With PBEsol+DMFT, we obtain for NbMoAs4 in P2/m, #10 (periodic 1/1 multilayer) an electronic heat capacity coefficient γ of 5.898 mJ/(mol K²).
With PBEsol+DMFT, we obtain for Li2NbO3 in Immm an electronic heat capacity coefficient γ of 3.798 mJ/(mol K²).
Calculations on ZnRhTeO6 in P-31c, #163 with r2SCAN meta-GGA yield an energy above hull of 60 meV/atom, a cohesive energy of 4.01 eV/atom, a states at Fermi level of 0.38 per eV per atom, an unenhanced Sommerfeld coefficient of 8.10 mJ/(mol K²), a density of 6.51 g/cm³ and a formation energy with spin-orbit coupling of -1.089 eV/atom.
Calculations on AgCdBeInTe4 in Pc, #7 with a learned potential, harmonic, on a structure that the potential relaxed and DFT didn't yield a ratio of the lowest phonon gap's upper edge to its lower (1 if there is no gap) by a learned potential of 2.2, a zero-point energy by a learned potential of 27.5 meV per atom and a vibrational entropy at 298 K by a learned potential of 330.4 J/(mol K).
Calculations on SiSn in Pmma, #51 with DFT (PBEsol) yield a lowest optical phonon at the zone centre (negative if imaginary) of 50.50 cm⁻¹, a mean linear thermal expansion coefficient at 300 K of 4.019 10⁻⁶/K, a mean Grüneisen parameter at 300 K of 0.526, a heat capacity at constant pressure at 300 K of 45.04 J/(mol K) and an entropy at 298.15 K of 63.68 J/(mol K).
Calculations on ErPdSi in Pmmn, #59 with r2SCAN meta-GGA yield an energy above hull of 0.0 meV/atom, a states at Fermi level of 0.28 per eV per atom, an unenhanced Sommerfeld coefficient of 2.01 mJ/(mol K²) and a density of 9.17 g/cm³.
With r2SCAN meta-GGA, we obtain for C15 YCo2 an energy above hull of 51 meV/atom, a cohesive energy of 4.61 eV/atom, a states at Fermi level of 1.05 per eV per atom, an unenhanced Sommerfeld coefficient of 7.44 mJ/(mol K²) and a density of 7.44 g/cm³. Experimentally, it has a Sommerfeld coefficient of 36.3 mJ/(mol K²).
With r2SCAN meta-GGA, we obtain for Mg3B7O13Br in F-43c, #219 a vibrational entropy (50 K) of 22 J/(mol K), a vibrational entropy (100 K) of 62 J/(mol K), a vibrational entropy (200 K) of 168 J/(mol K), a vibrational entropy (298 K) of 274 J/(mol K), a vibrational entropy (600 K) of 559 J/(mol K) and a vibrational entropy (1000 K) of 826 J/(mol K).
With r²SCAN+U, we obtain for Ba2MnScO6 in Fm-3m, #225 an energy above hull of 37 meV/atom, a states at Fermi level of 0.40 per eV per atom, an unenhanced Sommerfeld coefficient of 9.3 mJ/(mol K²) and a density of 5.96 g/cm³.
Calculations on amorphous As34Sb8Te58 with r²SCAN+rVV10 (remark: a learned potential made the glass) yield a vibrational entropy at 300 K of 5.71 k_B per atom and a zero-point energy of 19.9 meV/atom.
With r2SCAN meta-GGA, we obtain for Ti3Nb2Si4 in P21/c, #14 an energy above hull of 6 meV/atom, a cohesive energy of 5.88 eV/atom, a states at Fermi level of 0.20 per eV per atom, an unenhanced Sommerfeld coefficient of 4.32 mJ/(mol K²) and a density of 5.40 g/cm³.
Calculations on Ti4GeN2 in Cmcm, #63 with r2SCAN meta-GGA yield an energy above hull of 46 meV/atom, a cohesive energy of 6.01 eV/atom, a states at Fermi level of 0.46 per eV per atom, an unenhanced Sommerfeld coefficient of 7.56 mJ/(mol K²) and a density of 5.63 g/cm³.
With PBEsol+DMFT, we obtain for 1T'-MoTe2 an electronic heat capacity coefficient γ of 2.487 mJ/(mol K²).
With r²SCAN+rVV10, we obtain for amorphous Si95B5 oxynitride with 5% N (remark: a learned potential made the glass; the cells have voids) a vibrational entropy at 300 K of 1.62 k_B per atom and a zero-point energy of 107 meV/atom.
With PBEsol+DMFT, we obtain for a sheet of NiSe in R-3m (4 layers) an electronic heat capacity coefficient γ of 4.590 mJ/(mol K²).
With r²SCAN+rVV10, we obtain for Ga2S3 in Cmc21, #36 an isochoric heat capacity (50 K) of 27.0 J/(mol K), an isochoric heat capacity (100 K) of 62.0 J/(mol K), an isochoric heat capacity (200 K) of 98.5 J/(mol K), an isochoric heat capacity (298 K) of 111.5 J/(mol K), an isochoric heat capacity (600 K) of 121.0 J/(mol K) and an isochoric heat capacity (1000 K) of 123.5 J/(mol K). In experiments on Ga2S3 (monoclinic ordered metal-deficient zinc blende, Cc), the heat capacity is 112.6 J/(mol K) (powder, 298 K, Tian-Calvet and relaxation calorimetry).
Calculations on Ca4DyO(BO3)3 in Cm, #8 with r2SCAN meta-GGA yield an isochoric heat capacity (50 K) of 47 J/(mol K), an isochoric heat capacity (100 K) of 133 J/(mol K), an isochoric heat capacity (200 K) of 248 J/(mol K), an isochoric heat capacity (298 K) of 308 J/(mol K), an isochoric heat capacity (600 K) of 391 J/(mol K) and an isochoric heat capacity (1000 K) of 425 J/(mol K).
With r2SCAN meta-GGA, we obtain for SrCaZnSi3 in Fmmm, #69 an energy above hull of 10 meV/atom, a cohesive energy of 3.72 eV/atom, a states at Fermi level of 0.38 per eV per atom, an unenhanced Sommerfeld coefficient of 5.34 mJ/(mol K²) and a density of 3.50 g/cm³.
Calculations on Cu2HgSnS4 in Pmn21, #31 with r2SCAN meta-GGA yield an isochoric heat capacity (50 K) of 67.2 J/(mol K), an isochoric heat capacity (100 K) of 120.0 J/(mol K), an isochoric heat capacity (200 K) of 168.8 J/(mol K), an isochoric heat capacity (298 K) of 184.0 J/(mol K), an isochoric heat capacity (600 K) of 195.2 J/(mol K) and an isochoric heat capacity (1000 K) of 198.4 J/(mol K).
With r²SCAN+rVV10, we obtain for an amorphous solid of 5.0% H, 53.5% N, 41.5% Si by atoms, at 2.8 g/cm³ (remark: a learned potential made the glass) a vibrational entropy at 300 K of 1.198 k_B per atom and a zero-point energy of 116 meV/atom.
Calculations on Ba6InGa2 in Immm, #71 with r2SCAN meta-GGA yield an energy above hull of 38 meV/atom, a cohesive energy of 2.60 eV/atom, a states at Fermi level of 0.89 per eV per atom, an unenhanced Sommerfeld coefficient of 18.81 mJ/(mol K²) and a density of 4.46 g/cm³.
Calculations on CaFe2Si2 in I4/mmm, #139 with PBEsol+DMFT yield an electronic heat capacity coefficient γ of 45.195 mJ/(mol K²).
With r2SCAN meta-GGA, we obtain for BaRhGa4 in Pmma, #51 an energy above hull of 56 meV/atom, a cohesive energy of 3.69 eV/atom, a states at Fermi level of 0.35 per eV per atom, an unenhanced Sommerfeld coefficient of 4.92 mJ/(mol K²) and a density of 6.79 g/cm³.
With PBEsol+DMFT, we obtain for a sheet of VSn2S4Se2 in C2/m (2 layers) an electronic heat capacity coefficient γ of 32.805 mJ/(mol K²).
Calculations on Nb4VCrC2N4 in Cm, #8 ((100) in-plane biaxial strain of +1.5%) with PBEsol+DMFT yield an electronic heat capacity coefficient γ of 14.92 mJ/(mol K²).
Calculations on Y2MgCu2 in P4/mbm, #127 with r2SCAN meta-GGA yield a vibrational entropy (50 K) of 23.5 J/(mol K), a vibrational entropy (100 K) of 72.5 J/(mol K), a vibrational entropy (200 K) of 145.5 J/(mol K), a vibrational entropy (298 K) of 192.5 J/(mol K), a vibrational entropy (600 K) of 277.5 J/(mol K) and a vibrational entropy (1000 K) of 341.0 J/(mol K).
With r²SCAN+U, we obtain for Ag2NiPdO4 in P2/m, #10 a vibrational entropy (50 K) of 17.6 J/(mol K), a vibrational entropy (100 K) of 53.6 J/(mol K), a vibrational entropy (200 K) of 120.8 J/(mol K), a vibrational entropy (298 K) of 178.4 J/(mol K), a vibrational entropy (600 K) of 300.0 J/(mol K) and a vibrational entropy (1000 K) of 397.6 J/(mol K).
With r2SCAN meta-GGA, we obtain for YIrSi2 in Immm, #71 an energy above hull of 18 meV/atom, a cohesive energy of 6.16 eV/atom, a states at Fermi level of 0.33 per eV per atom, an unenhanced Sommerfeld coefficient of 3.08 mJ/(mol K²), a density of 7.91 g/cm³ and a formation energy with spin-orbit coupling of -1.010 eV/atom.
Calculations on La4CBiSb in Cmcm with r²SCAN+rVV10 yield an energy above hull of 52 meV/atom, a cohesive energy of 5.16 eV/atom, a states at Fermi level of 0.55 per eV per atom, an unenhanced Sommerfeld coefficient of 9.03 mJ/(mol K²), a density of 6.90 g/cm³ and a formation energy with spin-orbit coupling of -0.874 eV/atom.
Calculations on the LaRhNiSi2(100) surface in I-4m2, #119 (6.1 Å thick layer) with PBEsol+DMFT yield an electronic heat capacity coefficient γ of 8.485 mJ/(mol K²).
Calculations on Ba3Au2Ge4 in C2/m, #12 with r2SCAN meta-GGA yield an energy above hull of 19 meV/atom, a cohesive energy of 3.89 eV/atom, a states at Fermi level of 0.55 per eV per atom, an unenhanced Sommerfeld coefficient of 11.61 mJ/(mol K²), a density of 7.16 g/cm³ and a formation energy with spin-orbit coupling of -0.732 eV/atom.
Calculations on Hf3Co3Ni3In2Ga in Imm2, #44 with PBEsol+DMFT yield an electronic heat capacity coefficient γ of 49.67 mJ/(mol K²).